First-principles data

* ZrV2C2 in Immm: r2SCAN meta-GGA (remark: without LO-TO splitting) highest zone-center phonon 679 cm-1
* β-dilithium sulfate: r2SCAN meta-GGA (remark: without LO-TO splitting) highest zone-center phonon 1203 cm-1 [expt.: highest zone-centre phonon 1194 cm⁻¹ (Raman)]
* Mg3Hg4Se2Te5 in No. 160: DFT (PBEsol) (remark: without LO-TO splitting) highest zone-center phonon 287 cm-1
* AlZn3Ni4 in No. 139, constrained to the Pt4Zn3Al lattice: DFT (PBEsol) (remark: without LO-TO splitting) highest zone-center phonon 235 cm-1
* Zn4Ag3F12 in No. 204: r2SCAN meta-GGA (remark: without LO-TO splitting) highest zone-center phonon 466 cm-1
* ordered SrS0.25Se0.75 in No. 65: PET-OMat-S (machine-learned potential) (remark: without LO-TO splitting) highest zone-center phonon 187 cm-1
* Rh5Ti in No. 65, P = 10 GPa: HSE06 hybrid DFT (remark: without LO-TO splitting) highest zone-center phonon 290 cm-1
* RbScO2 in I-42d: DFT (PBEsol) (remark: without LO-TO splitting) highest zone-center phonon 728 cm-1